The ionization energy of Pu is 581 kJ/mol. Tables give the ionization energy of Am as 576 kJ/mol.